Computed values

formula; symmetry; system; theory; result; experiment
Ba2Be2UO6; R-3m; -; r2SCAN+U; "shortest Be–O bond length 1.54 Å; shortest U–O bond length 2.25 Å; shortest Ba–O bond length 2.89 Å"; -
NiMnO2(OH); Cmc2_1; -; r2SCAN+U; "stiffness matrix element C11 337 GPa; stiffness matrix element C12 86.6 GPa; stiffness matrix element C13 79.9 GPa; stiffness matrix element C22 281 GPa; stiffness matrix element C23 94.3 GPa; stiffness matrix element C33 201 GPa"; -
ZrSe; P6_3/mmc; -; DFT (r2SCAN); "unscreened intraband plasma energy 3.34 eV; first (lowest) plasmon energy 19.84 eV; solar absorptivity of the opaque material 46 %; light transmittance τ_v of a 10 nm layer 28 %; hyperbolic bandwidth 0.00 eV; average interband contribution to Im(ε) in the 800–2500 nm range 34"; -
Ni2RhCu5; C2/m; -; DFT (r2SCAN); V/N 11.5 Å3/atom; -
SbBrCl3; P1; tellurium substituting for bromine (TeBr) (site 1 of 2), 1 of 6 replaced; rVV10; "total magnetic moment per cell 1 Bohr magnetons; highest spin moment of any atom 0.372 Bohr magnetons"; -
Al(SO4)(OH); C2/c; -; DFT (r2SCAN); "E above hull 0.0 meV per atom; atomisation energy per atom 4.88 eV per atom; theoretical density 3.03 g/cm³"; -
AlB2-type ZrB2; P6/mmm; -2.4% uniaxial strain along [1-100]; hybrid DFT (HSE06); V/N 10.0 Å3/atom; unstrained ZrB2 (P6/mmm): volume = 10.18 Å³/atom (diffraction)
Ni4Si; P4/nmm; -; DFT-PBEsol; magnetization M 0.08 μB/atom; -